DFT results

formula & symmetry & case & experiment & functional & remark & result \\
\hline
Ag$_3$H$_2$F & I4/mmm, no. 139 & - & - & hybrid DFT (HSE06) & - & calculated energy gap 1.6 eV \\
Au$_2$SrO$_4$ & P4$_2$/mmc, no. 131 & - & Au2SrO4 (I41/a): volume 13.88 Å³/atom (diffraction) & r2SCAN+rVV10 & - & volume 16 Å³ per atom \\
RbKSeS & P3m1 & - & - & r2SCAN+rVV10 shifted to the HSE06 gap & - & n(E ⊥ c) at 589 nm 1.79; refractive index at 589 nm for light polarized along c 2.14 \\
Co$_3$Ge$_2$Si & P1, no. 1 & - & - & DFT (r2SCAN) & - & density ρ 8.42 g/cc; energy above the convex hull of competing phases 79 meV atom⁻¹; E$_{coh}$ 4.58 eV/atom; total density of states (TDOS) at E$_F$ 0.20 per eV per atom \\
Bi$_3$CuAuCo & P$\bar{3}$m1, no. 164 & ε$_{biax}$ = -1.6% in the (11$\bar{2}$0) plane & - & PBEsol+DMFT & - & maximum PM-phase persistent d-shell moment 0.337 μB; maximum instantaneous local moment of a d shell 1.417 μB; ratio of the quasiparticle effective mass to the band mass 1.362 \\
VRhZn & P4/nmm & -1% biaxial strain in the (001) plane & - & hybrid DFT (HSE06) & doubtful: the average over energy may be far from the value at the Fermi level itself, and can even change the other way & average DOS within approximately ±0.2 eV of the Fermi level 0.298 states/eV per atom \\
Ga$_4$Co$_2$Mn & Cmmm, no. 65 & double counting: fixed, kelvin: 600 & - & r2SCAN+DMFT at 600 K with a fixed double counting & - & share of the density of states projected onto magnetic ions at the poorer gap edge in dynamical mean-field theory (0 if there is no gap or a wide band sets it) 0.00 % \\
CuNa$_2$P & Cmcm, no. 63 & - & - & hybrid DFT (HSE06) & - & calculated energy gap 1.3 eV \\
α-B & R-3m & +1.5% uniaxial strain along [11-20] & - & DFT (r2SCAN) & - & elastic strain energy 1.968 meV atom⁻¹; uniaxial stress (+ tensile, − compressive) 5.805 GPa \\
(111)-oriented face-centered cubic iridium surface & - & - & - & RPA, on RPBE's structures & - & ΔE$_{ads}$ of CO at the RPA level -1.63 eV \\
PbK$_2$S$_2$ & P2$_1$/c, no. 14 & - & - & r2SCAN+rVV10 & - & distance to the convex hull 18 meV atom⁻¹; E$_{coh}$ 3.28 eV/atom; density ρ 3.72 g/cc; energy of formation including the spin-orbit interaction -1.034 eV/atom \\
CaSHCl & C2/m, no. 12 & - & - & DFT (r2SCAN) & - & r2SCAN-calculated gap in the absence of spin-orbit effects 4.19 eV \\